Calculated properties

When Ta3Sb (Pm-3n) is measured, the Sommerfeld coefficient is 4.28 mJ/(mol K²) (in a somewhat non-stoichiometric sample, from the heat capacity, on a sintered polycrystal). Eliashberg theory (on r2SCAN's linear response, with PBEsol's spin-orbit correction) predicts that A15 Ta₃Sb (spin-orbit: if heavy) has a superconducting temperature by isotropic Eliashberg theory in r2SCAN, with any correction for spin-orbit coupling of 0.0 K, a superconducting temperature by anisotropic Eliashberg theory in r2SCAN, with any correction for spin-orbit coupling of 0.0 K, an electron-phonon coupling λ in r2SCAN, with any correction for spin-orbit coupling of 0.33, a logarithmic mean energy of the phonons that couple in r2SCAN, with any correction for spin-orbit coupling of 14.5 meV, a Sommerfeld coefficient γ in r2SCAN, with any correction for spin-orbit coupling of 3.13 mJ/(mol K²) and a product of λ and the phonons' mean square energy of 87 meV².

PBEsol+DMFT predicts that Fe4Ti3Si (Im-3m) (at 15 GPa) has an electronic heat capacity coefficient γ of 2.976 mJ/(mol K²).

PBEsol+DMFT gives V2MoZrN4 (P-6m2) an electronic heat capacity coefficient γ of 14.376 mJ/(mol K²).

r2SCAN predicts that Ti3VC2P2 (P3m1) has an energy above hull of 11 meV/atom, a cohesive energy of 6.14 eV/atom, a states at Fermi level of 0.44 per eV per atom, an unenhanced Sommerfeld coefficient of 8.32 mJ/(mol K²) and a density of 4.79 g/cm³.

PBEsol+DMFT gives Co2Pt2Ni3 (Cmmm) an electronic heat capacity coefficient γ of 112.63 mJ/(mol K²).

r2SCAN+rVV10 predicts that KZnTiSe₃ (#11) has an energy above hull of 24 meV/atom, a cohesive energy of 3.82 eV/atom, a states at Fermi level of 0.17 per eV per atom, an unenhanced Sommerfeld coefficient of 2.34 mJ/(mol K²) and a density of 4.39 g/cm³.

r2SCAN gives CaRu₂PN (#63) an energy above hull of 107 meV/atom, a cohesive energy of 5.34 eV/atom, a states at Fermi level of 0.34 per eV per atom, an unenhanced Sommerfeld coefficient of 4.05 mJ/(mol K²) and a density of 6.68 g/cm³.

PBEsol+DMFT predicts that CoAg (P3m1) has an electronic heat capacity coefficient γ of 28.04 mJ/(mol K²).

PET-MAD, harmonic, at constant volume, on a structure that the potential relaxed and DFT didn't gives Sb₃S₄ (#12) a harmonic heat capacity at 298 K by a learned potential of 163.8 J/(mol K).

r2SCAN predicts that TaNb3Mn4 (P4/mmm) has a cohesive energy of 5.04 eV/atom, a states at Fermi level of 0.29 per eV per atom, an unenhanced Sommerfeld coefficient of 5.44 mJ/(mol K²), a density of 9.95 g/cm³ and a formation energy with spin-orbit coupling of -0.021 eV/atom.

r2SCAN predicts that LaBi₂O₄I (#123) has an isochoric heat capacity (50 K) of 57.6 J/(mol K), an isochoric heat capacity (100 K) of 102.4 J/(mol K), an isochoric heat capacity (200 K) of 154.4 J/(mol K), an isochoric heat capacity (298 K) of 175.2 J/(mol K), an isochoric heat capacity (600 K) of 192.8 J/(mol K) and an isochoric heat capacity (1000 K) of 196.8 J/(mol K).

PBEsol+DMFT predicts that Re₄FeAl₅ (#123) has an electronic heat capacity coefficient γ of 29.97 mJ/(mol K²).

PBEsol+DMFT gives Rh₈CoNi (#10) an electronic heat capacity coefficient γ of 70.70 mJ/(mol K²).

r2SCAN gives MnCu4 (I4/m) an energy above hull of 0.0 meV/atom, a cohesive energy of 3.80 eV/atom, a states at Fermi level of 0.31 per eV per atom, an unenhanced Sommerfeld coefficient of 3.65 mJ/(mol K²) and a density of 8.53 g/cm³.

r2SCAN+rVV10 gives ordered GaSb₀.₇₅As₀.₂₅ (#215) an isochoric heat capacity (50 K) of 17.0 J/(mol K), an isochoric heat capacity (100 K) of 33.0 J/(mol K), an isochoric heat capacity (200 K) of 44.2 J/(mol K), an isochoric heat capacity (298 K) of 47.2 J/(mol K), an isochoric heat capacity (600 K) of 49.2 J/(mol K) and an isochoric heat capacity (1000 K) of 49.6 J/(mol K).

PBEsol+DMFT gives the Pt₅Ni₇(001) surface (#12) (5.5 Å slab) an electronic heat capacity coefficient γ of 310.8 mJ/(mol K²).

As measured, UPd2Al3 (P6/mmm) has a Sommerfeld coefficient of 150 mJ/(mol K²) (normal state). r2SCAN gives UPd₂Al₃ (#191) an energy above hull of 0.0 meV/atom, a cohesive energy of 4.80 eV/atom, a states at Fermi level of 0.31 per eV per atom, an unenhanced Sommerfeld coefficient of 4.44 mJ/(mol K²), a density of 8.33 g/cm³ and a formation energy with spin-orbit coupling of -0.719 eV/atom.

r2SCAN predicts that Ca₃Pd₃Ge (#63) has an energy above hull of 55 meV/atom, a cohesive energy of 3.93 eV/atom, a states at Fermi level of 0.57 per eV per atom, an unenhanced Sommerfeld coefficient of 9.38 mJ/(mol K²) and a density of 5.50 g/cm³.

As measured, Pd2Sn (paolovite, Pnma) has a density of 11.08 g/cm³ (calculated from cell, X-ray). r2SCAN predicts that Pd₂Sn (#194) has an energy above hull of 29 meV/atom, a cohesive energy of 4.32 eV/atom, a states at Fermi level of 0.42 per eV per atom, an unenhanced Sommerfeld coefficient of 2.97 mJ/(mol K²), a density of 10.94 g/cm³ and a formation energy with spin-orbit coupling of -0.492 eV/atom.

PBEsol predicts that Ge₃TiO₈ (#10) has a lowest optical phonon at the zone centre (negative if imaginary) of 102.6 cm⁻¹, a mean linear thermal expansion coefficient at 300 K of 6.431 10⁻⁶/K, a mean Grüneisen parameter at 300 K of 1.407, a heat capacity at constant pressure at 300 K of 214.9 J/(mol K) and an entropy at 298.15 K of 183.4 J/(mol K).

PBEsol+DMFT predicts that ordered HgW₀.₅Mo₀.₅N₂ (#187) has an electronic heat capacity coefficient γ of 3.392 mJ/(mol K²).

r2SCAN+rVV10 predicts that BiPt₂Te₃ (#164) has an energy above hull of 4 meV/atom, a cohesive energy of 4.11 eV/atom, a states at Fermi level of 0.40 per eV per atom, an unenhanced Sommerfeld coefficient of 5.70 mJ/(mol K²), a density of 10.71 g/cm³ and a formation energy with spin-orbit coupling of -0.371 eV/atom.

a learned potential, harmonic, on a structure that the potential relaxed and DFT didn't gives Ag₂CdSnTe₄ (#121) a ratio of the lowest phonon gap's upper edge to its lower (1 if there is no gap) by a learned potential of 1.17, a zero-point energy by a learned potential of 19.4 meV per atom and a vibrational entropy at 298 K by a learned potential of 380.8 J/(mol K).

r2SCAN gives yttrium orthoaluminate (YAlO3) (#167) a vibrational entropy (50 K) of 5.0 J/(mol K), a vibrational entropy (100 K) of 19.0 J/(mol K), a vibrational entropy (200 K) of 53.0 J/(mol K), a vibrational entropy (298 K) of 84.5 J/(mol K), a vibrational entropy (600 K) of 157.0 J/(mol K) and a vibrational entropy (1000 K) of 217.0 J/(mol K).

r2SCAN gives Pd2PtAg5 (Immm) an energy above hull of 89 meV/atom, a cohesive energy of 3.52 eV/atom, a states at Fermi level of 0.36 per eV per atom, an unenhanced Sommerfeld coefficient of 6.72 mJ/(mol K²), a density of 11.92 g/cm³ and a formation energy with spin-orbit coupling of 0.016 eV/atom.

r2SCAN gives amorphous iron-cobalt-phosphorus alloy (68 at.% Fe, 9 at.% Co and 23 at.% P) (remark: a learned potential made the glass) a vibrational entropy at 300 K of 3.34 k_B per atom and a zero-point energy of 41.1 meV/atom.

r2SCAN predicts that the AgIn₂ phase has a volume change on forming from the elements of -3.84 %, a heat of formation of -12.63 kJ/mol, an energy above competing phases of -4.8 kJ/mol, a Young's modulus of 51.0 GPa, a bulk modulus of 61 GPa and a shear modulus of 19 GPa.

r2SCAN predicts that ordered AgGa₀.₅Al₀.₅ (#15) has an energy above hull of 38 meV/atom, a cohesive energy of 3.05 eV/atom, a states at Fermi level of 0.26 per eV per atom, an unenhanced Sommerfeld coefficient of 1.24 mJ/(mol K²) and a density of 7.79 g/cm³.

r2SCAN predicts that Ca₂IrCu₃ (#166) has an energy above hull of 0.0 meV/atom, a cohesive energy of 4.10 eV/atom, a states at Fermi level of 0.33 per eV per atom, an unenhanced Sommerfeld coefficient of 4.68 mJ/(mol K²), a density of 7.65 g/cm³ and a formation energy with spin-orbit coupling of -0.262 eV/atom.

PBEsol+DMFT gives TiCoCu₂ (#123) an electronic heat capacity coefficient γ of 22.720 mJ/(mol K²).

r2SCAN gives Ti₅Mn₄Cu (#123) an energy above hull of 10 meV/atom, a cohesive energy of 4.14 eV/atom, a states at Fermi level of 0.93 per eV per atom, an unenhanced Sommerfeld coefficient of 21.9 mJ/(mol K²) and a density of 6.32 g/cm³.

r2SCAN gives CoNiCuSi (#216) an energy above hull of 55 meV/atom, a cohesive energy of 4.75 eV/atom, a states at Fermi level of 0.29 per eV per atom, an unenhanced Sommerfeld coefficient of 2.72 mJ/(mol K²) and a density of 8.07 g/cm³.